Task: estimate the r2SCAN result for tetragonal HgP2 [#96].
Answer: compression modulus 64 GPa

Q: What does r2SCAN give for tetragonal Au4GaGe [#123]?
A: The partial DOS of Au 5d states at E_F per eV and Au atom is 0.12, the partial DOS of Ga 4s states at E_F per eV and Ga atom is 0.12, the partial DOS of Ga 4p states at E_F per eV and Ga atom is 0.42, the partial DOS of Ge 4s states at E_F per eV and Ge atom is 0.11 and the partial DOS of Ge 4p states at E_F per eV and Ge atom is 0.49.

Task: estimate the r2SCAN+SOC result for MgCd4Se5 [R3m].
Answer: thermoelectric power of the undoped crystal parallel to the a axis at 900 K -512 uV/K and thermopower S (undoped, c direction, 900 K) -686 uV/K

Q: What does r2SCAN give for orthorhombic K4SiGeP4 [#23] (uniaxially strained by +1% along [001])?
A: The softest optical mode frequency at q = 0 (negative if unstable) is 80.85 1/cm, the relative permittivity ε_r (electronic contribution, averaged over directions) is 5.171 and the zero-frequency electronic refractive index (directional average) is 2.274.

In experiments on YMg (Pm-3m), the volume is 27.20 Å³/atom (diffraction).
Q: What does revPBE+D3 give for B2 YMg?
A: The mean atomic volume is 26.0 Å³/atom.

Q: What does r2SCAN give for neutral V_Ba in cubic double perovskite Ba2ScTaO6 (Ba-rich regime)?
A: The defect formation energy (no ionic relaxation) is 10.48 eV and the change in total magnetic moment is 1.9 Bohr magnetons.

Task: estimate the r2SCAN result for orthorhombic Ba4GaGe3 [#25].
Answer: mean atomic volume 33.7 Å³/atom

Task: estimate the r2SCAN result for hexagonal Ta4InSiC2 [#187].
Answer: absorption cross section per unit volume of a small sphere in water from 400 to 700 nm 13 μm²/μm³ and absorption cross section per unit volume of a small sphere in water from 700 to 1350 nm 4.9 μm²/μm³

Task: estimate the r2SCAN+U result for trigonal SrNpHfO6 [#163].
Answer: V_zz at the Sr nucleus -0.51 ×10²¹ V/m², strontium electric field gradient (EFG) asymmetry parameter 0.00, magnitude of e²qQ/h at the Sr site 3.73 MHz, highest pure quadrupole resonance frequency of strontium 0.621 MHz, V_zz at the Hf nucleus 13.6 ×10²¹ V/m² and hafnium electric field gradient (EFG) asymmetry parameter 0.00

Task: estimate the r2SCAN result for orthorhombic Ca2MgP2 [#36].
Answer: Froehlich coupling parameter of the electron polaron 0.938, conduction-band polaron binding energy 38 meV, polaron mass for electrons 0.49 mₑ, Fröhlich electron-phonon coupling parameter for holes 1.34, polaronic binding energy of a hole 54 meV and polaron-renormalised hole mass 1.2 mₑ

Task: estimate the HSE06+SOC result for electrons in orthorhombic NaAl(CO3)(OH)2 [#74].
Answer: maximum power factor divided by relaxation time at 300 K with a Seebeck coefficient magnitude of at least 100 μV/K 3.1 ×10¹⁰ W/(m K² s) and maximum power factor divided by relaxation time at 600 K with a Seebeck coefficient magnitude of at least 100 μV/K 10 ×10¹⁰ W/(m K² s)

Q: What does r2SCAN give for Cr4Pt15Cu [P4/mmm]?
A: The ΔE_f is -0.29 eV atom⁻¹.

Task: estimate the PBEsol result for V5CoGe2 [P-4m2].
Answer: mean atomic volume 12.6 Å³/atom

Task: estimate the r2SCAN result for Mg12RhIn3 [P4/mmm].
Answer: ΔE_f -0.14 eV atom⁻¹

Task: estimate the r2SCAN result for orthorhombic PtP2O6 [#53].
Answer: average second-order on-site IFC of Pt atoms 411 N/m, average second-order on-site IFC of P atoms 993 N/m and average second-order on-site IFC of O atoms 409 N/m

Task: estimate the r2SCAN result for Cs3PuO4(OH)2·H2O [P21/c].
Answer: E above hull 0.0 meV/atom, E_coh per atom 4.12 eV atom⁻¹, mass per unit volume 5.10 g/cm3 and formation energy with SOC -1.853 eV atom⁻¹

Q: What does r2SCAN give for MgPt2Zn [P4/mmm]?
A: The ΔE_f is -0.79 eV atom⁻¹.

Q: What does r2SCAN+rVV10 give for C9H18N4O2 [P-1]?
A: The mean atomic volume is 7.7 Å³/atom.

Q: What does r2SCAN give for orthorhombic MnPt2 [#63]?
A: The imaginary dielectric function ε_2 (interband only) at 0.5 eV is 83, the imaginary dielectric function ε_2 (interband only) at 0.75 eV is 51, the imaginary dielectric function ε_2 (interband only) at 1 eV is 42, the imaginary dielectric function ε_2 (interband only) at 1.25 eV is 35, the imaginary dielectric function ε_2 (interband only) at 1.5 eV is 32 and the imaginary dielectric function ε_2 (interband only) at 2 eV is 31.

Task: estimate the r2SCAN result for monoclinic Ba2Mg2Zn [#15].
Answer: bulk resistivity times mean free path along the axis where the product is largest 48.3 ×10⁻¹⁶ Ω m² and current spin polarisation P 8 %

Task: estimate the rVV10 result for triclinic C10H16N2O2 [#2] (under an applied pressure of 1.5 GPa).
Answer: softest optical mode frequency at q = 0 (negative if unstable) 84.83 1/cm

Task: estimate the r2SCAN result for LiLaTl2 [Fm-3m].
Answer: number of electrons in occupied 5d states per La atom 2.3, DOS-weighted average of E − E_F over occupied La 5d states -2.43 eV, number of electrons in occupied 4f states per La atom 0.2, DOS-weighted average of E − E_F over occupied La 4f states -0.99 eV, number of electrons in occupied 6s states per Tl atom 1.4 and DOS-weighted average of E − E_F over occupied Tl 6s states -6.65 eV

Q: What does r2SCAN give for tetragonal Y2MgPd4Ga3 [#115]?
A: The number of electrons in occupied 4p states per Ga atom is 2.4 and the DOS-weighted average of E − E_F over occupied Ga 4p states is -2.91 eV.

Q: What does r2SCAN+U give for monoclinic Na2Mn3Cl8 [#12]?
A: The E above hull is 6 meV/atom and the mass per unit volume is 2.60 g/cm3.